Computed values

compound  symmetry  system  measured  theory  remark  result
Ni9Cr2Mo  P4/mmm  -  -  r²SCAN  -  intraband plasma frequency 2.97 eV; Fermi-surface rms average of v_F 2.05 ×10⁵ m/s; ρ·λ 13.6 ×10⁻¹⁶ Ω m²; lowest plasma frequency ω_p 2.14 eV; ħω_p (max) 3.31 eV; figure of merit ρλ along the optimal transport axis 11.4 ×10⁻¹⁶ Ω m²
β-GeTe  -  conduction-band electrons  -  r2SCAN with spin–orbit coupling  The undoped crystal's own electrons and holes change the coefficient by 10 μV/K or more up to 10¹⁹ per cm³ at 300 K, up to 10²⁰ at 600 K and up to 10²⁰ at 900 K, and the second set's often at heavier doping and lower temperature too. Those values, of which some even have their sign reversed, hang on the gap, and on giving electrons and holes the same relaxation time. r2SCAN can close a real gap. HSE06 gives these bands a gap of 0.29 eV  thermoelectric power at 300 K and a carrier density of 1e+18 cm⁻³ 12 μV K⁻¹; thermoelectric power at 300 K and a carrier density of 1e+19 cm⁻³ -196 μV K⁻¹; thermoelectric power at 300 K and a carrier density of 1e+20 cm⁻³ -123 μV K⁻¹; thermoelectric power at 300 K and a carrier density of 1e+21 cm⁻³ -57 μV K⁻¹
NiN2Se2  C2/m  -  -  r2SCAN+rVV10  -  averaged Ni self-IFC 238 N/m; averaged N self-IFC 795 N/m; averaged Se self-IFC 131 N/m
amorphous As20Ge41Te39  -  -  -  r2SCAN+rVV10  a learned potential made the glass  electronic contribution to the dielectric constant 18.9; zero-frequency dielectric constant 33.9
AuAgMg6  P-6m2  -  -  r²SCAN  -  shortest Mg–Mg distance 2.94 angstrom; minimum magnesium–silver bond distance d_min 2.95 angstrom; minimum magnesium–gold bond distance d_min 2.95 angstrom
Au2BaTe2  I4_1/amd  conduction-band electrons  -  HSE06 with spin–orbit coupling  -  max. power factor/τ (T = 300 K) 6.2 ×10¹⁰ W/(m K² s); max. power factor/τ (T = 600 K) 17 ×10¹⁰ W/(m K² s); max. power factor/τ (T = 900 K) 30 ×10¹⁰ W/(m K² s)
diamond-cubic Ge  Fd-3m  -  volume = 22.64 Å³/atom (298 K, diffraction)  GFN1-xTB (tight binding)  -  volume 24.4 A^3/atom
Nb3B3C  Cmcm  -  -  r²SCAN  -  color coordinate L* 80; CIELAB a* (+ red, − green) 1; b* (CIELAB color) 0.00; chroma (C*_ab) 1
clinopyroxene MgGeO3  -  -  -  r2SCAN with spin–orbit coupling  -  magnitude of the valence-band spin splitting 0.00 meV; linear-in-k valence-band spin-splitting parameter 0.00 eV Å; conduction band spin-splitting energy 0.00 meV; spin-splitting coefficient α for conduction electrons 0.00 eV Å
Te2O5  P21  -  -  r²SCAN  -  maximum thickness-shear electromechanical coupling coefficient k² 17.2 %; highest e_31,f under substrate clamping 1.10 C/m2; maximum energy harvesting figure of merit 9.3 GPa
bismuthinite (Bi2S3)  Pnma  -  -  r2SCAN+rVV10  -  phonon free energy F_ph(50 K) 28 meV atom⁻¹; phonon free energy F_ph(100 K) 22 meV atom⁻¹; phonon free energy F_ph(200 K) -1 meV atom⁻¹; phonon free energy F_ph(298 K) -36 meV atom⁻¹; phonon free energy F_ph(600 K) -184 meV atom⁻¹; phonon free energy F_ph(1000 K) -439 meV atom⁻¹
V4C2SbS  P-6m2  -  -  r²SCAN  -  total magnetic moment per atom 0.00 μB/atom
SbTeSe(100) surface  C2/m  t_film = 6.3 Å  -  HSE12s  doubtful: it includes the strain energy of another functional's geometry  γ_surf 0.20 J/m^2
Ce(OH)2F  P21/m  -  -  HSE06  -  computed minimum direct band gap 3.77 eV
Pd2Y3(0001) surface  R-3  -  -  r²SCAN  -  γ_surf 1.09 J/m^2
AlZnON  Pmc2_1  Zn-site vacancy  -  HSE06  -  charge-state transition level (0/−) referenced to the VBM 1.51 eV; charge-state transition level (0/−) under the CBM 1.93 eV; charge-state transition level (−/2−) referenced to the VBM 2.13 eV; charge-state transition level (−/2−) under the CBM 1.31 eV